Computed values

- Ta2Co (space group I4/mcm): PBEsol lowest zone-center optical phonon frequency (negative if imaginary) 99.62 cm^-1
- SrSiN2 (space group P21/c), interstitial N: HSE06 (3-/-) transition level above the valence band 3.44 eV, (3-/-) transition level below the conduction band 0.64 eV
- hcp nickel, -3% isotropic strain within the (10-10) plane: r2SCAN (remark: without LO-TO splitting) highest Γ-point phonon frequency 305 cm^-1
- ScHfTaO6 (space group P42nm): HSE06 calculated smallest direct gap 5.19 eV, bandgap calculated with spin–orbit coupling (SOC) 5.09 eV, calculated lowest direct energy gap with spin–orbit effects 5.14 eV
- ordered Hf0.5Ti0.5O2 (space group P2_12_12): r2SCAN hull distance 44 meV/atom, cohesive energy (E_coh) 7.25 eV/atom, density ρ 7.15 g/cm3, formation energy with SOC -3.518 eV/atom [experimental value: HfTiO4 (Pbcn): density = 7.21 g/cm³; HfTiO4 (orthorhombic alpha-PbO2 type, disordered, Pbcn): formation enthalpy = -2034 kJ/mol (powder, 298 K, oxide-melt solution calorimetry with tabulated oxide enthalpies)]
- Eu3U2O10 (space group C2/m): r2SCAN absolute local spin moment on Eu including SOC 6.09 Bohr magnetons, absolute local spin moment on U including SOC 0.20 Bohr magnetons, net spin moment with SOC 18.86 μB per formula unit
- LaCeHgO2 (space group I4mm): r2SCAN interband part of Im ε(ω) at a photon energy of 3 eV 2.5, interband part of Im ε(ω) at a photon energy of 5 eV 6.2
- B6Sb (space group R-3m): diffusion Monte Carlo on cohesion (with LDA's fixed nodes, against r2SCAN+rVV10) DMC correction to the cohesive energy -0.23 eV/atom
- aragonite-type lanthanum orthoborate: HSE06+D3 calculated bandgap 6.80 eV
- YMg9Ag3 (space group C2/m): r2SCAN Fermi-level DOS projected onto Y 4d orbitals (per eV per Y atom) 2.09, Fermi-level DOS projected onto Ag 4d orbitals (per eV per Ag atom) 0.042
- CoNiGe2 (space group Pmc2_1): r2SCAN Fermi-level DOS projected onto Co 3d orbitals (per eV per Co atom) 0.41, Fermi-level DOS projected onto Ni 3d orbitals (per eV per Ni atom) 0.20, Fermi-level DOS projected onto Ge 4s orbitals (per eV per Ge atom) 0.020, Fermi-level DOS projected onto Ge 4p orbitals (per eV per Ge atom) 0.12
- SrAs (space group P-62m), As vacancy, site 4h at 1/3 2/3 0.21, in the growth that favours it most: r2SCAN+rVV10 with HSE06 band edges (remark: further charges may be stable) defect formation energy E^f for a mid-gap Fermi level 0.72 eV